DFT results

At the DFT-PBEsol level, Co$_6$NiPt (P4/mmm, tetragonal) (2 + 2 superlattice) shows an average volume per atom of 11.1 Å^3/atom.
At the DFT-r2SCAN level, Mg$_3$Pt$_2$Zn$_2$ (C2/m, monoclinic) shows an average volume per atom of 15.7 Å^3/atom.
According to DFT-r2SCAN, Ta6CrRu3 (P21/m) has an average volume per atom of 15.9 Å^3/atom.
According to DFT-r2SCAN, Ag$_2$CdSiSe$_3$S (Cm, monoclinic) has an average volume per atom of 24.8 Å^3/atom.
According to DFT-PBEsol, Sn$_6$Ge$_5$Si (P3m1, trigonal) (-2.4% biaxial strain in the (0001) plane) has an average volume per atom of 27.4 Å^3/atom.
According to DFT-r2SCAN, 6H-perovskite LiBa$_3$Os$_2$O$_9$ has an average volume per atom of 13.7 Å^3/atom. Experiment gives LiBa3Os2O9 (P63/mmc) a volume of 13.75 Å³/atom (diffraction).
According to DFT-r2SCAN, Y$_4$Rh$_7$Ge$_6$ (I4/mmm, tetragonal) has an average volume per atom of 17.8 Å^3/atom.
According to r²SCAN+rVV10, Rb$_2$CdZn$_2$S$_4$ (C2/m, monoclinic) has an average volume per atom of 23.9 Å^3/atom.
At the BEEF-vdW level, CS$_{14}$ (R$\bar{3}$m, rhombohedral) (at 1.5 GPa) shows an average volume per atom of 25.9 Å^3/atom. In experiments on CS14 (R-3m) at ambient pressure, the volume is 25.30 Å³/atom (diffraction).
At the rVV10 level, PdGeS$_3$ (C2/m, monoclinic) shows an average volume per atom of 22.0 Å^3/atom.
At the DFT-r2SCAN level, Ca8AuP5 (I-4) shows an average volume per atom of 24.1 Å^3/atom.
According to DFT-r2SCAN, Ce2O2Cl5 (Cmmm) (-1.5% biaxial strain in the (010) plane) has an average volume per atom of 26.5 Å^3/atom.
According to SCAN+rVV10, In$_3$Al$_2$As$_5$ (R3m, rhombohedral) (at 2 GPa) has an average volume per atom of 25.1 Å^3/atom.
At the r²SCAN+rVV10 level, Ca$_2$AtCl$_3$ (C2/m, monoclinic) shows an average volume per atom of 32.5 Å^3/atom.
According to DFT-r2SCAN, Ra2BiNbO6 (R-3) has an average volume per atom of 16.3 Å^3/atom.
At the r²SCAN+rVV10 level, Ba$_2$PuS$_6$ (P4$_2$/nmc, tetragonal) shows an average volume per atom of 25.6 Å^3/atom.
At the DFT-r2SCAN level, BaSrAgSbO6 (I-4) shows an average volume per atom of 14.0 Å^3/atom.
According to DFT-r2SCAN, TiCrFe (Amm2, orthorhombic) has an average volume per atom of 13.1 Å^3/atom.
At the DFT-r2SCAN level, BaPd$_3$P (P4/nmm, tetragonal) shows an average volume per atom of 19.7 Å^3/atom.
According to DFT-r2SCAN, GeSc$_2$Te$_4$ (I$\bar{4}$, tetragonal) has an average volume per atom of 37.5 Å^3/atom.
At the DFT-r2SCAN level, SmTl$_3$ (Pm$\bar{3}$m, cubic) shows an average volume per atom of 28.5 Å^3/atom. In experiments on SmTl3 (Pm-3m), the volume is 26.16 Å³/atom (diffraction).
At the DFT-r2SCAN level, LiRhS$_2$ (P$\bar{3}$m1, trigonal) shows an average volume per atom of 15.6 Å^3/atom.
According to DFT-PBEsol, Ba$_3$Pd$_2$Zn$_4$ (C2/m, monoclinic) has an average volume per atom of 25.8 Å^3/atom.
According to DFT-r2SCAN, SrPd$_6$Ag$_6$ (Immm, orthorhombic) has an average volume per atom of 17.8 Å^3/atom.